Crystal & Space group & System & Theory & Result & expt. \\
\hline
(NH4)2C8O4F4 & C2/m, #12 & - & r²SCAN+rVV10 & occupation n_2p per N atom 4.2; occupied N 2p band center relative to the valence band maximum -7.13 eV; occupation n_2p per F atom 5.3; occupied F 2p band center relative to the valence band maximum -5.86 eV & - \\
Hf2Te3 & P21/m, #11 & - & HSE06 & computed energy gap 0.00 eV & - \\
RuBiCaO6 & P-31c, #163 & - & r²SCAN shifted to the HSE06 gap & RI (long-wavelength limit) 2.48; optical permittivity ε_opt 6.14; index of refraction at 589 nm 2.97; birefringence Δn at long wavelengths 0.518; birefringence at 589 nm 1.068; optical absorption edge at 1 μm⁻¹ (direct transitions only) 2.22 eV & - \\
Na2WF7 & C2/c & - & r²SCAN+U shifted to the HSE06 gap & refractive index along the c axis at 589 nm 1.48; index of refraction for b-polarized light (589 nm) 1.54; RI (589 nm, ⊥ bc plane) 1.56 & - \\
BaPd2GaSn & P4/nmm & - & r2SCAN & magnitude of CQ(Ga) 15.0 MHz; position of the highest-frequency peak in the gallium NQR spectrum 7.51 MHz; principal component of the electric field gradient at the tin site 2.27 ×10²¹ V/m²; asymmetry parameter of the electric field gradient at Sn 0.00 & - \\
rubidium hexafluoromanganate(IV) (Rb2MnF6) & P63mc, #186 & calculated at 300 K & r²SCAN+U & frequency below which phonons contribute 50% of κL in 100 nm grains 44 cm⁻¹; frequency below which phonons contribute 90% of κL in 100 nm grains 96 cm⁻¹ & - \\
KTl & P63/mmc & - & r2SCAN & density of states at the Fermi energy 0.15 per eV per atom & - \\
LiGe2VO6 & P21/c & - & HSE06 & highest V on-site moment magnitude within atom-centered spheres 1.50 μ_B & ordered moment 1.14 μB (monoclinic pyroxene, antiferromagnetic, powder, for V, neutron scattering) \\
ordered MgI0.5Br1.5 & P-3m1, #164 & - & HSE06 & computed smallest direct gap 5.28 eV; computed band gap with SOC 5.00 eV; computed direct band gap with SOC 5.00 eV & - \\
CuPtPdGe & F-43m, #216 & - & r2SCAN & density of states at the Fermi energy 0.45 per eV per atom & - \\
AlMg2AgS4 & I-42m, #121 & - & r2SCAN & mass per unit volume 2.96 g/cm^3; decomposition energy (negative if stable) 7 meV/atom; E_coh 3.99 eV atom⁻¹ & - \\
Fm-3m CaTe(100) on I4/mmm Ca4P2O(001), fit 2 & - & - & r²SCAN+rVV10 with HSE06 band edges & valence band offset of the film with respect to the substrate -0.338 eV; conduction band offset of the film with respect to the substrate -0.350 eV & - \\